{"formula": "tetragonal PtSnO4", "sg": "No. 109", "xc": "r2SCAN, harmonic", "ratio of the lowest phonon gap's upper edge to its lower (1 if there is no gap) by r2SCAN": 1.65, "zero-point energy by r2SCAN [meV per atom]": 74.2, "vibrational entropy at 298 K by r2SCAN [J/(mol K)]": 107.4}
{"formula": "scheelite-type KRuO4", "xc": "r2SCAN, harmonic", "ratio of the lowest phonon gap's upper edge to its lower (1 if there is no gap) by r2SCAN": 1.25, "zero-point energy by r2SCAN [meV per atom]": 60.3, "vibrational entropy at 298 K by r2SCAN [J/(mol K)]": 168.6}
{"formula": "K2ZrO3", "sg": "Cmc21", "xc": "r2SCAN+rVV10, harmonic", "ratio of the lowest phonon gap's upper edge to its lower (1 if there is no gap) by r2SCAN": 1.02, "zero-point energy by r2SCAN [meV per atom]": 51.1, "vibrational entropy at 298 K by r2SCAN [J/(mol K)]": 158.4}
{"formula": "rhombohedral ordered SrSe0.5S0.5", "sg": "No. 166", "xc": "r2SCAN+rVV10, harmonic", "ratio of the lowest phonon gap's upper edge to its lower (1 if there is no gap) by r2SCAN": 1, "zero-point energy by r2SCAN [meV per atom]": 26.2, "vibrational entropy at 298 K by r2SCAN [J/(mol K)]": 73.6}
{"formula": "RbK5Si6B18", "sg": "P3m1", "xc": "r2SCAN, harmonic", "ratio of the lowest phonon gap's upper edge to its lower (1 if there is no gap) by r2SCAN": 1.05, "zero-point energy by r2SCAN [meV per atom]": 91.6, "vibrational entropy at 298 K by r2SCAN [J/(mol K)]": 411}
{"formula": "stannite Cu2CdSiTe4", "sg": "No. 121", "xc": "r2SCAN+rVV10, harmonic", "ratio of the lowest phonon gap's upper edge to its lower (1 if there is no gap) by r2SCAN": 1.8, "zero-point energy by r2SCAN [meV per atom]": 26.2, "vibrational entropy at 298 K by r2SCAN [J/(mol K)]": 322.4}
{"formula": "orthorhombic Fe2O3", "sg": "No. 44", "xc": "harmonic phonons (r2SCAN, with PBEsol+U's Born charges)", "ratio of the lowest phonon gap's upper edge to its lower (1 if there is no gap) by r2SCAN": 1.1, "zero-point energy by r2SCAN [meV per atom]": 66.1, "vibrational entropy at 298 K by r2SCAN [J/(mol K)]": 105.5, "harmonic heat capacity at 298 K by r2SCAN [J/(mol K)]": 95.0, "experiment": "Fe2O3 (haematite, R-3c): standard entropy = 87.4 J/(mol K) (298.15 K); Fe2O3 (hematite, R-3c): heat capacity = 103.9 J/(mol K) (298 K)"}
{"formula": "B1 TbTe", "case": "element: Te", "xc": "r2SCAN+rVV10, harmonic", "ratio of the lowest phonon gap's upper edge to its lower (1 if there is no gap) by r2SCAN": 1.43, "zero-point energy by r2SCAN [meV per atom]": 18.4, "vibrational entropy at 298 K by r2SCAN [J/(mol K)]": 95.6, "mean frequency of Te's vibrations by r2SCAN [cm⁻¹]": 119, "mean force constant of Te by r2SCAN [N/m]": 120, "experiment": "standard entropy = 109.9 J/(mol K) (powder, 298 K, EMF of concentration cells)"}
{"formula": "CuHg2AlTe4", "sg": "I-4", "case": "element: Hg", "xc": "r2SCAN+rVV10, harmonic", "ratio of the lowest phonon gap's upper edge to its lower (1 if there is no gap) by r2SCAN": 1.11, "zero-point energy by r2SCAN [meV per atom]": 22.6, "vibrational entropy at 298 K by r2SCAN [J/(mol K)]": 362.4, "mean frequency of Hg's vibrations by r2SCAN [cm⁻¹]": 60, "mean force constant of Hg by r2SCAN [N/m]": 63, "root-mean-square displacement of Hg along one axis at 0 K by r2SCAN [Å]": 0.0461}
{"formula": "Y3ScP4", "sg": "R-3m", "xc": "r2SCAN, harmonic", "ratio of the lowest phonon gap's upper edge to its lower (1 if there is no gap) by r2SCAN": 1, "zero-point energy by r2SCAN [meV per atom]": 39.5, "vibrational entropy at 298 K by r2SCAN [J/(mol K)]": 216.8}
{"formula": "Cu3Sn", "sg": "P63/mmc", "xc": "r2SCAN, harmonic", "ratio of the lowest phonon gap's upper edge to its lower (1 if there is no gap) by r2SCAN": 1, "zero-point energy by r2SCAN [meV per atom]": 24.7, "vibrational entropy at 298 K by r2SCAN [J/(mol K)]": 153.6}
{"formula": "tetragonal Mg2HfIr2Ag", "sg": "No. 123", "xc": "r2SCAN, harmonic", "ratio of the lowest phonon gap's upper edge to its lower (1 if there is no gap) by r2SCAN": 1, "zero-point energy by r2SCAN [meV per atom]": 30.0, "vibrational entropy at 298 K by r2SCAN [J/(mol K)]": 210.6}
{"formula": "rhombohedral Li2Cd2O3", "sg": "No. 166", "xc": "r2SCAN, harmonic", "ratio of the lowest phonon gap's upper edge to its lower (1 if there is no gap) by r2SCAN": 1, "zero-point energy by r2SCAN [meV per atom]": 57.9, "vibrational entropy at 298 K by r2SCAN [J/(mol K)]": 149.1}
{"formula": "rhombohedral Na5Ca2N", "sg": "No. 166", "xc": "r2SCAN, harmonic", "ratio of the lowest phonon gap's upper edge to its lower (1 if there is no gap) by r2SCAN": 1, "zero-point energy by r2SCAN [meV per atom]": 27.9, "vibrational entropy at 298 K by r2SCAN [J/(mol K)]": 305.6}